Computed values

crystal  symmetry  case  functional  remark  result  measured
Sn₃S₅  Pm, No. 6  -  r²SCAN+rVV10  -  average volume per atom 24 Å³ per atom  -
BaOsFeO₆  P3̄1m, No. 162  -  r²SCAN  -  density of states N(E) averaged over approximately EF ± 0.4 eV 0.421 states/eV per atom; spin polarisation of the electronic states near the Fermi level -22.54 %; maximum site-projected spin moment 2.434 Bohr magnetons; relative energy vs. P312 ordering 71.12 meV per atom  -
CsCu₂I₃  Cmcm, No. 63  -  r²SCAN+rVV10  has imaginary modes  most negative phonon frequency -40 cm⁻¹; frequency of the highest phonon mode 158 cm⁻¹; highest LO phonon frequency at Γ 158 cm⁻¹  -
GeOSe  P2₁/c, No. 14  -  HSE06  -  calculated electronic band gap 3.0 eV  -
HfZr₅Ga₃  P6₃/mcm, No. 193  -  r²SCAN  -  mean Bader effective charge QB of Hf 0.51 e; mean Bader effective charge QB of Zr 0.83 e; mean Bader effective charge QB of Ga -1.55 e  -
YbCd₂  P6₃/mmc, No. 194  -  r²SCAN  -  vib. free energy (50 K) 14 meV per atom; vib. free energy (100 K) 5 meV per atom; vib. free energy (200 K) -29 meV per atom; vib. free energy (298 K) -75 meV per atom; vib. free energy (600 K) -260 meV per atom; vib. free energy (1000 K) -565 meV per atom  -
Y₄CN  Imma, No. 74  -  r²SCAN with the coupling to phonons  -  electronic heat capacity coefficient calculated with r2SCAN, after any correction for spin-orbit interaction 10.69 mJ/(mol K²)  -
CaTiTaIr₂  I4̄m2, No. 119  -  r²SCAN  -  elastic constant C11 205 GPa; elastic constant C12 133 GPa; elastic constant C13 120 GPa; elastic constant C33 219 GPa; elastic constant C44 42.8 GPa; elastic constant C66 73.9 GPa  -
Sc₅RuRh₄  P4/mmm, No. 123  -  r²SCAN  -  ε″ (interband, 3 eV) 8.4; ε″ (interband, 5 eV) 13  -
zinc hexafluorogermanate  P3̄1c, No. 163  calculated at 300 K  r²SCAN  -  frequency ω at which the normalized cumulative κL reaches 50% 58 cm⁻¹; frequency ω at which the normalized cumulative κL reaches 90% 159 cm⁻¹  -
SrCu6Sn6  Immm  -  r²SCAN  -  formation energy per atom 0.0 eV atom⁻¹  -
RhAsP  P2₁/c, No. 14  -  r²SCAN  -  distance between the nearest arsenic and phosphorus atoms 2.34 Å; distance between the nearest rhodium and phosphorus atoms 2.40 Å  -
zinc blende boron phosphide  F4̄3m, No. 216  -  HSE06+D3  -  calculated Eg (direct) 4.40 eV; theoretical density 3.08 g cm⁻³; formation energy ΔEcp relative to the most competing phases -342 meV per atom  density 2.9 g/cm³ (sphalerite, low-temperature form); BP (F-43m): smallest direct gap 4.25 eV (film, photo- and electroreflectance)
Sc5Ag4Si6  Immm  -  r²SCAN  -  μ_0M_s 0.008 T; spin polarization at the Fermi level -7 %  -
Ba₂BiTaO₆  R3̄, No. 148  -  HSEsol  -  formation energy per atom -2.7 eV atom⁻¹  -
HfVTe₄  P2/m, No. 10  -  r²SCAN + SOC  -  magnetization due to electron spin 0.10 T  -
Rb₂PdF₅  P4/mmm, No. 123  at p = 7.5 GPa  PET-MAD-S 1.6 (machine-learned potential)  -  lowest ω_opt(Γ) (< 0 if imaginary) 83.46 cm⁻¹  -
ordered BeSn₀.₅Ge₀.₅As₂  I4̄, No. 82  -  MPB, on r²SCAN with the gap of HSE06  the shortest wavelength that was tried  shortest anomalous-dispersion wavelength λ_min of a waveguide 1056 nm  -
C₁₀H₈CoN₈O₂(1 0 0) surface  P1̄, No. 2  terminated by O₂H₂ over H, from the bulk band edges  HSE06  -  CBM depth below vacuum 3.0 eV  -
YGaO₃  R3̄c, No. 167  -  r²SCAN  -  distance to the convex hull 92 meV per atom; cohesive energy Ec 6.03 eV atom⁻¹; theoretical density 6.26 g cm⁻³  -
C11H9N3O  P-1  -  r²SCAN+rVV10  -  mean Bader effective charge QB of C 0.37 e; mean Bader effective charge QB of H 0.12 e; mean Bader effective charge QB of O -1.23 e; mean Bader effective charge QB of N -1.30 e  -
Al₃NO₃ glass  -  oxygen antisite on the nitrogen site (O_N), mean of the individual site values, EF at the valence band top, Δμ = 0 relative to the O₂ and N₂ molecules  HSE06  this method failed its lab check in oxides; a learned potential made the glass  E_form for charge state +1 -5.63 eV  -
CaCu5-type ThFe₅  -  -  r²SCAN  -  ε″ (interband, 0.5 eV) 54; ε″ (interband, 0.75 eV) 36; ε″ (interband, 1 eV) 39; ε″ (interband, 1.25 eV) 36; ε″ (interband, 1.5 eV) 31; ε″ (interband, 2 eV) 26  -
Hg₂ZnSe₃  Cc, No. 9  interstitial iron (Feᵢ)  r²SCAN+rVV10, against HSE06's band edges  -  trap depth of the deepest defect level, relative to the nearest band edge 0.21 eV  -
Y₂Ti₂SiO₉  C2/m, No. 12  -  r²SCAN + SOC  -  magnitude of the valence-band spin splitting 0.00 meV; coefficient α of the SOC-induced valence-band spin splitting 0.00 eV Å; spin splitting ΔCB 0.00 meV; SOC-induced spin-splitting parameter α (conduction band) 0.00 eV Å  -
SrF₂(110)/ZnAl₂O₄(110) stack  -  -  r²SCAN+rVV10 with HSE06 band edges  -  hole barrier from SrF₂ into ZnAl₂O₄ -1.91 eV; electron barrier from ZnAl₂O₄ into SrF₂ 1.12 eV  -
Mg2IrAl3  R-3m  neutral Mg-on-Al antisite, 24-atom cell, from the pure elements  r²SCAN+SOC  doubtful: it includes the strain energy of another functional's geometry  formation enthalpy 0.5 eV  -
Cs₂TlPbBr₆  P2₁/c, No. 14  -  r²SCAN+rVV10  -  calculated fundamental gap including spin–orbit effects 0.00 eV  -
AlB₂As₃  P3m1, No. 156  -  TASK  -  calculated electronic band gap 1.0 eV  -
Ba₂SeF₂  Fddd, No. 70  -  r²SCAN+rVV10  -  electron density-of-states effective mass 0.87 m₀; conduction-band effective DOS at 300 K 2e+19 cm^-3; energy distance from the lowest conduction band to the next 0.45 eV; hole effective mass mh* 1.2 m₀; mh* (DOS) 2.7 m₀; valence-band effective DOS at 300 K 1.1e+20 cm^-3  -
RbK₂Mn₂F₇  I4/mmm, No. 139  -  r²SCAN+U  -  F 2p PDOS per atom integrated over occupied states 5.8; F 2p-band center vs. VBM (occupied states) -3.95 eV  -
LaY₂BiTa₂O₁₂  P2/c, No. 13  -  r²SCAN  -  Young's modulus E 164 GPa  -